Computed values

With r2SCAN meta-GGA, we obtain for Y2O2(SO4) (space group I-42m) an effective mass of electrons of 1.10 m₀. With r2SCAN meta-GGA, we obtain for cubic potassium hexahydridosilicate an effective mass of electrons of 0.45 m₀. Calculations on ZnHgLi2F6 (space group R3) with r2SCAN meta-GGA yield an effective mass of electrons of 0.56 m₀. Calculations on InZnLiF6 (space group P42nm) with r2SCAN meta-GGA yield an effective mass of electrons of 0.56 m₀. With HSE06 hybrid DFT, we obtain for Li2AlInSe4 (space group I-4) an effective mass of electrons of 0.28 m₀. Calculations on C20H13Cl2N3 (space group P-1) with r²SCAN+rVV10 yield an effective mass of electrons of 5.80 m₀. With HSE06+D3(BJ), we obtain for LuH2I (space group R-3m) an effective mass of electrons of 1.30 m₀. Calculations on Na2LiSbSe4 (space group I-4) with DFT-LDA yield an effective mass of electrons of 0.71 m₀. Calculations on Sr3BaCl4I4 (space group I4mm) with r2SCAN meta-GGA (remark: doubtful) yield an effective mass of electrons of 0.56 m₀. With r²SCAN+rVV10, we obtain for Tl2PrNdS4 (space group P2/m) an effective mass of electrons of 0.94 m₀. Calculations on Li2ZnGe (space group F-43m) with r2SCAN meta-GGA yield an effective mass of electrons of 0.41 m₀. Calculations on wurtzite zinc oxide (-1.2% biaxial strain in the (10-10) plane) with r2SCAN meta-GGA yield an effective mass of electrons of 0.19 m₀. In experiments on unstrained ZnO (P63mc), the electron mass is 0.3 m_e. Calculations on VNa2Cl6 (space group P21/c) with r²SCAN+U yield an effective mass of electrons of 8.10 m₀. Calculations on Pb3CdSSe3 (space group Imm2) (-1% uniaxial strain along [100]) with rVV10 (remark: doubtful) yield an effective mass of electrons of 0.18 m₀. With r2SCAN meta-GGA, we obtain for Al2B3N4P (space group Imm2) (remark: doubtful) an effective mass of electrons of 0.50 m₀. With HSE06 hybrid DFT, we obtain for In2Cd2Ag2TeSe5 (space group P1) an effective mass of electrons of 0.09 m₀. With optB88-vdW, we obtain for C18H12P4 (space group P-1) an effective mass of electrons of 1.11 m₀. Calculations on NbOsBi (space group F-43m) with mTASK yield an effective mass of electrons of 0.33 m₀. With SCAN+rVV10, we obtain for K2PdF6 (space group Fm-3m) an effective mass of electrons of 1.80 m₀. With BLYP, we obtain for BaCaCdAs2 (space group Cmc21) an effective mass of electrons of 0.13 m₀. With mBEEF, we obtain for TaBa2RbO5 (space group Immm) (remark: doubtful) an effective mass of electrons of 1.02 m₀. Calculations on SrAl2SnO6 (space group R-3) with r²SCAN+D3(BJ) yield an effective mass of electrons of 0.44 m₀. With r2SCAN meta-GGA, we obtain for Mo2PbTl2O8 (space group R-3m) an effective mass of electrons of 1.90 m₀. With r2SCAN meta-GGA, we obtain for FeAl3 (space group P42/mnm) an effective mass of electrons of 1.20 m₀. With HSE06 hybrid DFT, we obtain for BaKBO3 (space group C2/m) an effective mass of electrons of 0.58 m₀. Calculations on VP2S6 (space group P1) with r²SCAN+rVV10 yield an effective mass of electrons of 2.00 m₀. With rVV10, we obtain for C5P4 (space group R3c) an effective mass of electrons of 1.90 m₀. Calculations on Cs3HClF (space group P21/m) with r²SCAN+rVV10 yield an effective mass of electrons of 3.10 m₀. With DFT (PBEsol), we obtain for InAlCu2O4 (space group R-3m) (on the lattice of Cu2InGaO4) an effective mass of electrons of 0.63 m₀. With r²SCAN+rVV10, we obtain for C5H11N3S (space group P21/c) an effective mass of electrons of 2.00 m₀. Calculations on Y2SmTl3Se6 (space group C2/m) with r²SCAN+rVV10 yield an effective mass of electrons of 0.77 m₀. With mBJ, we obtain for HfSnK2Te3Se (space group Pm) (remark: doubtful) an effective mass of electrons of 0.67 m₀.